How well do first-principles methods describe antifluorite Na2S (Fm-3m)?

Cohesive energy: calculated: the RPA on formation and cohesion (on r²SCAN's orbitals) 2.91 eV/atom; r2SCAN 2.98 eV/atom; AFQMC, on the r²SCAN structure 3.05 eV/atom; diffusion Monte Carlo, on the r²SCAN structure 3 eV/atom; PBE 2.82 eV/atom; RPA, on the r²SCAN structure 2.91 eV/atom; r²SCAN+rVV10 3.05 eV/atom; diffusion Monte Carlo on cohesion (with LDA's fixed nodes) 3.01 eV/atom | measured: 2.94 eV per atom (heats of formation)
Heat capacity at 300 K: calculated: r²SCAN, quasi-harmonic to first order, at constant pressure 72.6 J/(K mol Na2S); LDA 72.03 J/(K mol Na2S); PBEsol 72.63 J/(K mol Na2S); PBE 73.05 J/(K mol Na2S); PET-OMAD-S (machine-learned potential) 73.98 J/(K mol Na2S) | measured: 82.8 J/(mol K) (heat capacity, 298 K); 83 J/(mol K) (heat capacity)
Volume: calculated: B3LYP 23.5 Å³/atom; r²SCAN, at 300 K with vibrations 23.6 Å³/atom; vdW-DF-C09 23.31 Å³/atom; PBE0 23.12 Å³/atom; PET-OMAD-S (machine-learned potential) 22.96 Å³/atom; r2SCAN 22.85 Å³/atom; PBE+D3 22.26 Å³/atom; LDA 21.75 Å³/atom; MS2 22.69 Å³/atom; rVV10 23.02 Å³/atom; LAK 22.52 Å³/atom; HSEsol 22.65 Å³/atom; RPBE 24.8 Å³/atom; PBE 23.62 Å³/atom | measured: 23.39 Å³/atom (diffraction)